Experiments find that VCl3 (R-3, hexagonal axes, Z = 6, single crystal) has a unit cell volume of 542.4 Å³. Experiment gives Ni2P (C22, P-62m, 9 atoms per cell) a unit cell volume of 100.6 Å³. Experiment gives K3TaS4 (Pnma, Z = 4, 293 K, diffraction) a unit cell volume of 950.7 Å³. Experiments find that FeHO2 (Cmc21, 16 atoms per cell, diffraction) has a unit cell volume of 149.1 Å³. Experiment gives PbSc3B (antiperovskite, Pm-3m, Z = 1) a unit cell volume of 98.74 Å³. Experiment gives Fe5Si3 (hexagonal Mn5Si3-type, P63/mcm, 16 atoms per cell, 300 K, powder x-ray diffraction) a unit cell volume of 187.2 Å³. Experiments find that FeSe2 (Pnnm, 6 atoms per cell, diffraction) has a unit cell volume of 99.46 Å³. Experiment gives Ag3Co(CN)6 (trigonal, P-31m, Z = 1) a unit cell volume of 305.2 Å³. Experiments find that CuFeO2 (delafossite, R-3m, hexagonal axes, 12 atoms per cell) has a unit cell volume of 135.9 Å³. Experiment gives C7H8N2O3S (P-1, Z = 2, 110 K, diffraction) a unit cell volume of 412.1 Å³. Experiments find that AgCNO (Cmcm, Z = 4, crystal structure redetermination) has a unit cell volume of 242.1 Å³. Experiments find that Al2Pu (MgCu2 type, Fd-3m, 24 atoms per cell, Pu-rich) has a unit cell volume of 481.9 Å³. Experiments find that SrTaNO2 (I4/mcm, 20 atoms per cell, powder, X-ray diffraction) has a unit cell volume of 262.5 Å³. Experiments find that Ba6Ni25S27 (Pm-3m, Z = 1, diffraction) has a unit cell volume of 1017 Å³. Experiment gives KY2CuS4 (Cmcm, Z = 4, 153 K, X-ray diffraction) a unit cell volume of 720 Å³. Experiment gives Li2Se (Fm-3m, 12 atoms per cell, 293 K, powder X-ray diffraction) a unit cell volume of 215.9 Å³. Experiments find that Ni20Ti3B6 (Cr23C6 type (tau), Fm-3m, Z = 4) has a unit cell volume of 1183 Å³. Experiment gives Sr2PdO3 (orthorhombic Sr2CuO3 type, Immm, 12 atoms per cell, 295 K, powder XRD) a unit cell volume of 180.2 Å³. Experiment gives Tl (hcp, P63/mmc, 2 atoms per cell, 291 K, 99.995% pure) a unit cell volume of 57.17 Å³. Experiment gives Y5C2I9 (P21/c, Z = 4, diffraction) a unit cell volume of 2155 Å³. Experiments find that GaCl3 (C2/m, 16 atoms per cell, diffraction) has a unit cell volume of 469 Å³. Experiments find that ZrPtGa (P-62c, Z = 6, X-ray diffraction) has a unit cell volume of 312.3 Å³. Experiment gives GdPd2P2 (ThCr2Si2 type, I4/mmm, 10 atoms per cell, X-ray powder diffraction) a unit cell volume of 164.2 Å³. Experiments find that YbBi2ClO4 (tetragonal P4/mmm, P4/mmm, Z = 1, 30 K, time-of-flight neutron powder diffraction) has a unit cell volume of 128.6 Å³. Experiments find that TiCo2 (C15, Fd-3m, Z = 8) has a unit cell volume of 306.2 Å³. Experiment gives CsTi2SiH3O8 (Cccm, 240 atoms per cell, diffraction) a unit cell volume of 2893 Å³. Experiments find that NdAuSb (YPtAs-type hexagonal, P63/mmc, Z = 4, 298 K, synchrotron powder XRD) has a unit cell volume of 299.3 Å³. Experiment gives LiGe2N3 (Cmc21, Z = 4, powder, time-of-flight neutron diffraction) a unit cell volume of 265.8 Å³. Experiments find that C3H5O4N3 (Cc, 60 atoms per cell, 173 K, diffraction) has a unit cell volume of 568.3 Å³. Experiments find that C8H10NO4 (P-1, Z = 2, 293 K, diffraction) has a unit cell volume of 410.1 Å³. Experiment gives SmO (Fm-3m, Z = 4, diffraction) a unit cell volume of 124.1 Å³. Experiment gives C10H9NO4 (P-1, Z = 2, 293 K, diffraction) a unit cell volume of 463.3 Å³.